Calculated properties

compound & space group & system & theory & remark & result & experimental value \\
\hline
monoclinic La3Bi6SbAs2 & #12 & biaxial ε∥ = +0.5%, (010) plane & PET-OMat-S (machine-learned potential) & doubtful: it relaxed to a cell whose proportions differ from the given one's by over 8% & min. optical phonon freq. at Γ (imag. as negative) 17.28 cm-1 & - \\
trigonal Cu2ZrP2 & #164 & under uniaxial strain of +4.5% in the [0001] direction, other dimensions fixed & r2SCAN & without LO-TO splitting & ω_max(Γ) 318 cm-1 & - \\
rhombohedral Ti2Co3Zn & #166 & - & BEEF-vdW & - & V/N 12.9 Å³ per atom & - \\
LaAm2N3 & C2/m & - & r2SCAN & - & V/N 16.5 Å³ per atom & - \\
monoclinic FrCu2BrCl2 & #11 & - & r²SCAN+rVV10 & - & density-of-states mass of conduction electrons 0.36 m_0; effective density of states in the conduction band at 300 K 5.4e+18 per cm³; ΔE to next CB 1.74 eV; hole effective mass mp* 5.5 m_0; hole density-of-states effective mass 4.2 m_0; effective density of states for holes at T = 300 K 2.1e+20 per cm³ & - \\
monoclinic Sr2AuAsO6 & #12 & - & r2SCAN & - & ΔHf -1.93 eV/atom & - \\
monoclinic Cs2Pt(SeO3)2 & #12 & - & r2SCAN & - & V/N 21.7 Å³ per atom & - \\
tetragonal NaLiZnS2 & #119 & - & PBEsol & - & D_calc 2.891 g/cm^3; mean nearest-neighbour distance 2.534 angstrom; cell parameter a 3.820 angstrom; unit-cell parameter c 12.55 angstrom; average distance from the Na site to its 20 nearest neighbors 3.520 angstrom & NaLiZnS2 (P-3m1): density 2.885 g/cm³ (calculated from X-ray cell) \\
tetragonal Ba4BiSbN & #107 & recoil-free γ-ray resonance absorption by antimony-121 & r²SCAN+rVV10 & - & Sb Mössbauer shift δ (w.r.t. InSb) 1.08 mm/s; electric quadrupole interaction parameter eQV_zz for antimony 1.86 mm/s; Vzz(Sb) -4.24 ×10²¹ V/m²; EFG asymmetry parameter η at the Sb site 0.00 & - \\
Sr3Zn2In2 & C2/m & - & r2SCAN & - & resistivity–mean free path product along the worst axis 52.2 ×10⁻¹⁶ Ω m² & - \\
La4Ga3Sn & Pmm2 & - & r2SCAN & - & density of states at the Fermi level with spin-orbit coupling 0.61 per eV per atom & - \\
orthorhombic C2H6O2S & #63 & - & r²SCAN+rVV10 & - & pressure derivative of the band gap 99.9 meV/GPa; calculated band-gap deformation potential dE_g/d ln V -1.39 eV; calculated slope of the minimum direct gap vs. ln(V/V0) -1.39 eV; bulk modulus B 13.9 GPa & - \\
Ca4BiAs2 & I-42d & - & r²SCAN+rVV10 & - & density of states at the Fermi level with spin-orbit coupling 0.52 per eV per atom & - \\
tetragonal K2LiPdF6 & #139 & - & r²SCAN shifted to the HSE06 gap & - & long-wavelength index of refraction 1.60; electronic part of the relative permittivity (εel) 2.55; RI at 589 nm 1.63; birefringence Δn at long wavelengths 0.032; birefringence value (Δn) at λ = 589 nm 0.027; photon energy hν at the 1 per micron onset of direct absorption 3.30 eV & - \\
Mo2O5 & C2/c & double counting: following, kelvin: 600 & r²SCAN+DMFT at 600 K & - & percentage of magnetic-ion-derived states at the poorer edge of the DMFT gap Eg, reported as 0 if Eg is zero or set by a wide band 30 % & - \\
Rb3CeSc2S6 & C2/m & - & r²SCAN+rVV10 & - & E(VB) − E(VB−1) in the spin channel of the valence-band maximum 1.97 eV; energy offset to the valence-band maximum of the other spin channel 1.94 eV & - \\
tetragonal iron distannide (FeSn2) & #140 & under +4.5% shear between [100] and [001] & r2SCAN & - & density of electronic states g(E) within roughly 0.2 eV on either side of the Fermi level 0.434 states/eV per atom; spin polarization P close to the Fermi level -5.68 %; maximum local spin moment 2.137 μB & unstrained FeSn2 (I4/mcm): ordered moment 1.7 μB (for Fe, at 5 K) \\
monoclinic C7H4O3S & #14 & - & r²SCAN+SOC & - & valence-band spin splitting 0.00 meV; valence-band linear Rashba/Dresselhaus spin-splitting coefficient 0.00 eV Å; conduction band spin-splitting energy 0.00 meV; conduction-band spin-splitting coefficient α 0.00 eV Å & - \\
orthorhombic ScFeB4 & #55 & - & r2SCAN & - & Vzz(Sc) -1.00 ×10²¹ V/m²; EFG asymmetry parameter η at the Sc site 0.26; Sc quadrupolar coupling constant CQ (absolute value) 5.33 MHz; highest ν_NQR(Sc) 1.13 MHz; Vzz(Fe) 3.16 ×10²¹ V/m²; EFG asymmetry parameter η at the Fe site 0.38 & - \\
orthorhombic Co2PtSiGe & #38 & at p = 6 GPa & MS-PBEl & - & density of electronic states g(E) within roughly 0.4 eV on either side of the Fermi level 0.460 states/eV per atom; maximum local spin moment 1.318 μB & - \\
orthorhombic BaCaZnSe3 & #63 & - & r²SCAN+rVV10 & - & electron effective mass 0.44 m_0 & - \\
trigonal HfZrTiTe6 & #156 & - & r²SCAN+rVV10 & without LO-TO splitting & ω_max(Γ) 252 cm-1 & - \\
orthorhombic Hf3InN & #63 & - & r²SCANh & - & net magnetic moment μ 0.00 μB per atom & - \\
tetragonal YSc2SiC & #123 & - & r2SCAN & - & n(Y 4d) per atom summed over filled states 2.2; n(Sc 3d) per atom summed over filled states 1.8; band center ε_3d − EF of occupied Sc states -2.40 eV; n(Si 3p) per atom summed over filled states 3.3; band center ε_3p − EF of occupied Si states -2.57 eV; n(C 2p) per atom summed over filled states 3.5 & - \\